First-principles data

EuIrGe3 (I4mm, No. 107) by LDA → isotropic modulus of rigidity 47.6 GPa, isotropic Young's modulus 125 GPa, polycrystalline Poisson's ratio ν 0.314, C11 186 GPa, C12 58.2 GPa, C13 84.7 GPa
Ca2N (dicalcium nitride) (R-3m, No. 166) by OFR2 → isotropic modulus of rigidity 16.8 GPa, isotropic Young's modulus 43.8 GPa, polycrystalline Poisson's ratio ν 0.306, C11 108 GPa, C12 29.7 GPa, C13 6.4 GPa
Pb4FeSb6S14 (P21/c, No. 14) by r²SCANh → isotropic modulus of rigidity 14.0 GPa, isotropic Young's modulus 36.0 GPa, polycrystalline Poisson's ratio ν 0.290, C11 43.0 GPa, C12 17.9 GPa, C13 27.7 GPa
ThO2 (Fm-3m) by SCAN → isotropic modulus of rigidity 97.1 GPa, isotropic Young's modulus 251 GPa, polycrystalline Poisson's ratio ν 0.294, C11 376 GPa, C12 117 GPa, C13 117 GPa; vs experiment: shear modulus = 100.6 GPa (ceramic, pore-free), Young's modulus = 250 GPa (298 K), Poisson's ratio = 0.28 (cubic), C11 = 367 GPa (cubic, single crystal, 298 K), C12 = 106 GPa (cubic, single crystal, 298 K)
orthorhombic calcium stannate by MS2 → isotropic modulus of rigidity 81.9 GPa, isotropic Young's modulus 208 GPa, polycrystalline Poisson's ratio ν 0.271, C11 278 GPa, C12 91.7 GPa, C13 110 GPa; vs experiment: shear modulus = 88 GPa (powder, ultrasonic interferometry)
B2 TiCo (Pm-3m) by HSEsol → isotropic modulus of rigidity 109 GPa, isotropic Young's modulus 266 GPa, polycrystalline Poisson's ratio ν 0.227, C11 291 GPa, C12 97.9 GPa, C13 97.9 GPa; vs experiment: shear modulus = 54 GPa, Young's modulus = 143 GPa, C11 = 203 GPa (rectangular parallelepiped resonance), C12 = 129 GPa (rectangular parallelepiped resonance)
KF (Fm-3m) by r²SCANh → isotropic modulus of rigidity 18.4 GPa, isotropic Young's modulus 47.1 GPa, polycrystalline Poisson's ratio ν 0.281, C11 78.3 GPa, C12 14.6 GPa, C13 14.6 GPa; vs experiment: shear modulus = 16.4 GPa, Young's modulus = 41 GPa, Poisson's ratio = 0.27 (rock salt, 298 K, Hill average of single-crystal constants, ultrasonic pulse), C11 = 65.6 GPa (NaCl type, single crystal, 298 K), C12 = 14.6 GPa (NaCl type, single crystal, 298 K)
CeOs4P12 (Im-3, No. 204) by PBE+D3 → isotropic modulus of rigidity 125 GPa, isotropic Young's modulus 307 GPa, polycrystalline Poisson's ratio ν 0.231, C11 363 GPa, C12 104 GPa, C13 104 GPa
pyrope (Mg3Al2Si3O12) by revTPSS → isotropic modulus of rigidity 88.9 GPa, isotropic Young's modulus 226 GPa, polycrystalline Poisson's ratio ν 0.273, C11 286 GPa, C12 107 GPa, C13 107 GPa; vs experiment: shear modulus = 90 GPa (garnet), Poisson's ratio = 0.28 (pyrope garnet), C11 = 295 GPa (pyrope, garnet, single crystal, 298 K), C12 = 117 GPa (pyrope, garnet, single crystal, 298 K)
skutterudite iridium triarsenide by r²SCAN+D4 → isotropic modulus of rigidity 98.7 GPa, isotropic Young's modulus 242 GPa, polycrystalline Poisson's ratio ν 0.227, C11 292 GPa, C12 75.8 GPa, C13 75.8 GPa
zinc-blende GaAs (F-43m) by vdW-DF2 → isotropic modulus of rigidity 32.9 GPa, isotropic Young's modulus 79.4 GPa, polycrystalline Poisson's ratio ν 0.206, C11 76.8 GPa, C12 29.1 GPa, C13 29.1 GPa; vs experiment: shear modulus = 48.7 GPa, Young's modulus = 117 GPa, Poisson's ratio = 0.24, C11 = 121.1 GPa, C12 = 53.8 GPa (zincblende, 300 K, recommended value)
B1 potassium bromide by revTPSS → isotropic modulus of rigidity 7.49 GPa, isotropic Young's modulus 18.9 GPa, polycrystalline Poisson's ratio ν 0.260, C11 30.5 GPa, C12 4.4 GPa, C13 4.4 GPa; vs experiment: shear modulus = 7.9 GPa (rock salt, single crystal, 300 K, Hill average of single-crystal constants, ultrasonic pulse), Young's modulus = 26.9 GPa (cubic, single crystal), Poisson's ratio = 0.282 (isotropic average of measured elastic constants), C11 = 34.76 GPa (NaCl structure, single crystal, 298 K, adiabatic, ultrasonic), C12 = 5.8 GPa (cubic, single crystal, 298 K)